DFT results

Calculations on CsUO3I (space group Cmcm) (temperature: 300) with Boltzmann equation in r2SCAN yield a direction-averaged lattice contribution to the thermal conductivity at 300 K from Boltzmann transport theory at the r2SCAN level of 0.98 W/(m K).

Calculations on BiSBr (space group Pnma) with PBE+D3 yield an atomic volume of 30.0 A^3/atom. Measurements on it find a volume of 26.00 Å³/atom (diffraction).

With DFT-r2SCAN, we obtain for monoclinic Rb2Bi2(SeO3)3F2 (space group Cm) a shear modulus μ of 18 GPa and a Young's modulus (Y) of 47 GPa.

Calculations on tetragonal TiVGe (space group I4/mmm) with DFT-r2SCAN yield a ρ_calc of 6.34 g/cm^3 and a cohesive energy E_c of 5.04 eV atom⁻¹.

With AMSET (r2SCAN's bands fitted to HSE06's, with spin-orbit coupling), we obtain for tetragonal Zn5TeSe4 (space group I-4m2) (temperature: 300, bands: hse06, carriers: holes, doping: 19) a p-type carrier mobility at 300 K computed with AMSET of 59 cm2/V·s, a hole mobility μ_h at 300 K along the second-highest-mobility axis (AMSET) of 82 cm2/V·s, a relative contribution of polar optical phonons to hole scattering in the pure crystal at 300 K of 95 %, a 1/τ_POP (holes, pure crystal, 300 K) of 51.7 per ps, a μ_p from AMSET at 300 K and 10¹⁹ holes/cm³ of 53 cm2/V·s and an electrical conductivity σ computed with AMSET for 10¹⁹ cm⁻³ hole doping at 300 K of 84 S/cm.

Calculations on tetragonal ScW2C (space group I4/mmm) with DFT-r2SCAN yield a spin polarization P of the electric current (P < 0 for minority spin) of 0.0 %.

Calculations on a (11-20)-oriented slab of LiPd (around 10 angstroms thick, outermost lithium swapped out for silver) with DFT-PBEsol (remark: doubtful) yield a density of states N(E) averaged over approximately E_F ± 0.2 eV of 0.441 states/eV per atom.

With PW91, we obtain for perovskite MgCNi3 (-1.2% biaxial strain parallel to (001)) an atomic volume of 11.0 A^3/atom.